Computed values

Compound & Symmetry & Case & Method & V/N [Å³ per atom] & experiment \\
\hline
Ti2FeIn & P4/mmm & - & r2SCAN meta-GGA & 16 & - \\
Ba8InCr7F40 & P1 & - & r²SCAN+U & 14 & - \\
KSrBi & Pnma & - & r²SCAN+rVV10 & 41 & - \\
AgTlSiSe4 & I-4 & - & r²SCAN+SOC & 26 & - \\
SrLa2ZnO5 & P4/mbm & - & r2SCAN meta-GGA & 15 & - \\
CaV0.5Mn0.5O3 & Pnma & random substitutional alloy & r²SCAN+U & 11 & - \\
Ag2BeSiTe4 & I-4 & - & HSE06+D3 & 27 & - \\
Co3Si2 & R-3m & - & r2SCAN meta-GGA & 12 & - \\
lanthanum(III) selenide & P-3m1 & - & r²SCAN+rVV10 & 30 & - \\
Fe7Co & I4/mmm & - & r2SCAN meta-GGA & 12 & - \\
In2GeTe4 & I-42m & - & r²SCAN+rVV10 & 36 & - \\
tin tungstate & P21/m & - & r²SCAN+rVV10 & 18 & SnWO4 (Pnna): volume 13.65 Å³/atom (diffraction) \\